Simulation summary

CrTeSe4 [C2/m] by r²SCAN+rVV10 -> vib. entropy (50 K) 25.8 J/(mol K), vib. entropy (100 K) 79.2 J/(mol K), vib. entropy (200 K) 162.6 J/(mol K), vib. entropy (298 K) 218.4 J/(mol K), vib. entropy (600 K) 319.8 J/(mol K), vib. entropy (1000 K) 396.0 J/(mol K)
SrCaCoAl [Cm] by PBEsol+DMFT -> Sommerfeld constant 9.992 mJ/(mol K²)
Pt2CrV [P4/mmm], 2 + 2 superlattice by PBEsol+DMFT -> Sommerfeld constant 31.836 mJ/(mol K²)
Pt5Co6Ir [Cmmm] by PBEsol+DMFT -> Sommerfeld constant 192.8 mJ/(mol K²)
Rh2Sr [P63/mmc] by DFT-r2SCAN -> energy above the hull (EAH) 12 meV per atom, cohesive energy per atom 4.49 eV per atom, Fermi-level density of states 0.72 per eV per atom, γ_band 5.07 mJ/(mol K²), mass per unit volume 8.57 g/cm3; vs measured: Rh2Sr (Cu2Mg type (C15), Fd-3m): density = 8.605 g/cm³; Rh2Sr (Fd-3m): Sommerfeld coefficient = 27.3 mJ/(mol K²) (by heat capacity, on a polycrystal)
SnCo3Ge2 [P6/mmm] by DFT-r2SCAN -> energy above the hull (EAH) 7 meV per atom, cohesive energy per atom 4.26 eV per atom, Fermi-level density of states 0.32 per eV per atom, γ_band 4.50 mJ/(mol K²), mass per unit volume 8.53 g/cm3, spin-orbit-corrected formation energy per atom -0.062 eV per atom
Cu5O13P3 [P21/m] by DFT-r2SCAN -> energy above the hull (EAH) 43 meV per atom, cohesive energy per atom 4.71 eV per atom, Fermi-level density of states 0.15 per eV per atom, γ_band 7.3 mJ/(mol K²), mass per unit volume 4.22 g/cm3
YCu2Ge2 [P4/nmm] by DFT-r2SCAN -> energy above the hull (EAH) 47 meV per atom, cohesive energy per atom 4.44 eV per atom, Fermi-level density of states 0.35 per eV per atom, γ_band 4.10 mJ/(mol K²), mass per unit volume 7.15 g/cm3
Ni2TbP2 [I4/mmm] by PBEsol+DMFT -> Sommerfeld constant 3.770 mJ/(mol K²)
Ba2Bi3 [Immm] by r²SCAN+rVV10 -> energy above the hull (EAH) 0.0 meV per atom, cohesive energy per atom 3.37 eV per atom, Fermi-level density of states 0.45 per eV per atom, γ_band 5.25 mJ/(mol K²), mass per unit volume 7.78 g/cm3, spin-orbit-corrected formation energy per atom -0.950 eV per atom
Cu3NiPd [C2/c], on the lattice of PdAuCu3 by PBEsol+DMFT -> Sommerfeld constant 11.775 mJ/(mol K²)
Lu2InSi2 [P4/mbm] by r²SCAN, harmonic -> upper edge divided by lower edge of the lowest-frequency gap in the r2SCAN phonon spectrum (set to 1 without a gap) 1.65, r2SCAN-calculated energy of zero-point motion 31.8 meV per atom, phonon entropy at 298 K calculated with r2SCAN 175.0 J/(mol K)